1. Y$_{3}$Ni$_{2}$Ga$_{7}$ (space group Cmmm): DFT (r2SCAN) unscreened plasma energy ħω_pl 4.3 eV, root-mean-square Fermi velocity 0.53 ×10⁶ m/s, density of states at the Fermi level for both spins 0.45 per eV per atom, dimensionless electron–phonon coupling (EPC) strength λ 0.49, λ$_{tr}$ 0.50, phonon energy at 50% of the integrated transport EPC strength λ$_{tr}$ 13 meV
2. Fe$_{6}$IrPtAl$_{8}$ (space group I4/mmm): DFT-PBEsol a-axis lattice constant 5.788 Å, lattice parameter c 11.52 Å, crystal density 8.072 g/cm³, avg. NN distance r$_{NN}$ 2.483 Å
3. HgCoBr$_{4}$ (space group P$\bar{4}$2c): r2SCAN+U+rVV10 Hg 5d orbital occupancy per atom 10, band center ε_5d − E$_{VBM}$ of occupied Hg states -5.78 eV, Co 3d orbital occupancy per atom 7.3, band center ε_3d − E$_{VBM}$ of occupied Co states -3.36 eV, Br 4p orbital occupancy per atom 5.5, band center ε_4p − E$_{VBM}$ of occupied Br states -1.75 eV
4. Hf$_{2}$Te(001) [C2/m]/Ag$_{3}$AsSe$_{3}$(11$\bar{2}$0) [R3c]: r2SCAN+rVV10 minimum distance across the interface d$_{min}$ 2.69 Å, interfacial dipole -1.23 eV
5. cristobalite-type BAsO$_{4}$ (space group I$\bar{4}$): DFT (r2SCAN) volume per atom 11.5 Å^3/atom; vs measured: volume 11.26 Å³/atom (diffraction)
6. CdC$_{2}$O$_{4}$·3H$_{2}$O (space group P$\bar{1}$): r2SCAN+rVV10 volume per atom 9.3 Å^3/atom; vs measured: volume 9.67 Å³/atom (100 K, diffraction)
7. VTe3 (space group Cmcm): r2SCAN+rVV10 maximum atomic magnetic moment μ$_{max}$ 1.06 μB, net magnetization 0.00 T, modulus of the electron spin polarization P(E$_{F}$) 0.00 %, FM stabilisation energy against the most favourable competing order -19 meV per magnetic atom
8. Al5N3O3 (space group Pmm2): hybrid DFT (HSE06) Debye temperature derived from elastic moduli 717.1 K
9. MgNi2O3 (space group Immm): r2SCAN+U ratio of bulk modulus to shear modulus 1.67, longitudinal speed of sound 7.86 km/s, transverse elastic wave velocity v$_{t}$ 4.53 km/s, average sound speed v$_{avg}$ 5.03 km/s, T$_{Debye}$ 715 K, κ$_{min}$ 2.1 W/m·K
10. C18H14N4 (space group P-1): r2SCAN+rVV10 shifted to the HSE06 gap n$_{∞}$ 1.88, high-frequency dielectric constant 3.55, refractive index at 589 nm 1.97, birefringence Δn at long wavelengths 0.726, birefringence value (Δn) at λ = 589 nm 0.872, Abbe number 13
11. Cs$_{4}$CoCl$_{6}$ (space group Cc): r2SCAN+U+rVV10 Weiss temperature θ$_{W}$ -3.0 K
12. YZrP (space group I4/mmm): DFT (r2SCAN) average Bader charge of Y 1.49 e, average Bader charge of Zr 0.63 e, average Bader charge of P -2.12 e
13. SrNb$_{2}$O$_{6}$(101) [P2$_{1}$/c]/NaLuS$_{2}$(0001) [R$\bar{3}$m]: r2SCAN+rVV10 work of separation 0.48 J/m^2, minimum distance across the interface d$_{min}$ 2.26 Å, interfacial dipole 1.88 eV
14. interface between Ru and diamond(110): r2SCAN with HSE06 band edges (remark: this method failed its lab check) Schottky barrier to the conduction band 4.24 eV, Schottky barrier to the valence band 1.06 eV
15. AgCuHgSnS$_{4}$ (space group I$\bar{4}$), +1% biaxial strain in the (100) plane: DFT (r2SCAN) lattice parameter c 11.26 Å, crystal density 5.572 g/cm³, avg. NN distance r$_{NN}$ 2.383 Å, minimum distance from Sn to its nearest neighbors 2.442 Å, maximum first-shell Sn–neighbour separation r$_{max}$ 2.443 Å, strain perpendicular to the (100) plane -1.421 %
16. Ba2PdIn3 (space group Cm): DFT (r2SCAN) width of the hyperbolic frequency range 0.00 eV, average interband ε₂ between 800 and 2500 nm 38